First-principles data

Cu6TiNbTe8 in P-4m2, tetragonal by r2SCAN+rVV10 -> ρλ along the worst axis 40.1 ×10⁻¹⁶ Ω m²
Gd3Ni in Pnma by r2SCAN meta-GGA -> average net Bader charge per Gd atom 0.67 e, average net Bader charge per Ni atom -2.00 e
barium metavanadate in C222, orthorhombic by r2SCAN meta-GGA (remark: without LO-TO splitting) -> maximum zone-center phonon frequency (no LO-TO splitting) 1002 1/cm
DyAu3Al7 in R-3c, rhombohedral by r2SCAN meta-GGA -> average QTAIM atomic volume of Dy 16.9 Å³, average QTAIM atomic volume of Au 36.0 Å³, average QTAIM atomic volume of Al 10.1 Å³
SrCu2As2 in I4/mmm by r2SCAN meta-GGA -> calculated band gap 0.00 eV [experiment: band gap 0 eV (a metal, no gap)]
ZrWGe in P4/nmm, tetragonal by revTPSS -> calculated band gap 0.00 eV
GeAt4O12 in P-1, triclinic, O monovacancy (V_O), site 2i at 0.16 0.24 0.88, in equilibrium with the phases into which the crystal would decompose by r2SCAN with HSE06 band edges (remark: further charges may be stable) -> defect formation energy at the valence band maximum (q = +2) -1.65 eV, defect formation energy at the valence band maximum (q = +1) -0.28 eV, defect formation energy at the valence band maximum (q = 0) 0.89 eV
hexagonal Ru(0001)/hexagonal La10Si8O3(10-10) junction by r2SCAN+rVV10 -> work per unit area to separate the interface into two free surfaces 3.39 J/m², shortest interatomic distance across the interface 2.40 angstrom, contact potential difference Φ(film) − Φ(substrate) 2.13 eV
melt-quenched amorphous Si0.296C0.568N0.136:H (19 at.% H, mass density 2.777 g cm⁻³) by r2SCAN+rVV10 (remark: a learned potential made the glass; this method failed its lab check; its conductivities tend to be low) -> κ at 300 K in the Allen-Feldman model 1.25 W/(m K), α(300 K) 0.591 mm²/s
Sr2Ni3Ge5 in Ibam, orthorhombic by r2SCAN meta-GGA -> V/N 17.8 Å³/atom
Ba2MgIn3 in Cm, monoclinic by r2SCAN meta-GGA -> DOS at the Fermi level 0.46 per eV per atom
Pb3Te2Br2 in P-1 by optPBE-vdW -> conduction-band effective mass 0.24 m₀
Gd3BiO3 in C2/m, monoclinic, at 600 K by r2SCAN meta-GGA -> wavenumber below which vibrational modes carry 50% of the heat current 42 1/cm, wavenumber below which vibrational modes carry 90% of the heat current 140 1/cm
yttrium titanium tantalate in P2_1/c, monoclinic by r2SCANh (remark: without LO-TO splitting) -> maximum zone-center phonon frequency (no LO-TO splitting) 876 1/cm
Zr6GaSn in Pm-3, cubic by r2SCAN meta-GGA -> total spin magnetic moment with spin-orbit coupling 1.07 μB per formula unit
Sr2TeH2 in I4/mmm, I substituting for Te, 1 in 9 by HSE06 hybrid DFT (remark: doubtful: it includes the strain energy of another functional's geometry) -> substitution energy E_sub 1.15 eV
SmCu2Ge2 in I4/mmm, tetragonal by r2SCAN meta-GGA -> magnitude of the Ge quadrupole coupling constant 30.1 MHz, position of the highest-frequency peak in the germanium NQR spectrum 5.01 MHz
Ba2Ag5GaAl4 in Amm2, orthorhombic by r2SCAN meta-GGA -> ρλ along the worst axis 31.7 ×10⁻¹⁶ Ω m²
Mn3B in I-4 by r2SCAN meta-GGA -> maximum sphere-projected spin moment 2.87 Bohr magnetons, splitting between spin-up and spin-down bands averaged over the top 1 eV of filled states 0.050 eV, mean spin splitting ⟨ΔEs⟩ of the empty bands (lowest 1 eV) 0.050 eV, largest transport spin polarization 12 %
stannite copper cadmium tin sulfide, +1.2% uniaxial strain along [100] by r2SCAN meta-GGA (remark: without LO-TO splitting) -> maximum zone-center phonon frequency (no LO-TO splitting) 345 1/cm
La3ZnAlSe7 in P6_3, hexagonal by r2SCAN+rVV10 -> bulk modulus B0 54 GPa
ScNbAs in P4/nmm, tetragonal by r2SCAN meta-GGA -> shear modulus G 51.5 GPa, Young modulus 137 GPa, Poisson's ratio σ 0.33, crystal density 6.38 g/cc, bulk modulus 132 GPa, universal anisotropy index A^U 9.7
Y5N in R-3m, rhombohedral by r2SCAN meta-GGA -> Y–N nearest-neighbor distance 2.44 angstrom, shortest Y–Y distance 3.34 angstrom
B19 TiPd, +3.38% shear strain between [001] and [100] by r2SCAN meta-GGA -> mean density of states in a window of roughly ±0.2 eV centred on EF 1.039 states/eV per atom, average Fermi velocity 3.230 10⁵ m/s, strain energy 1.693 meV per atom, shearing stress (τ) 1.164 GPa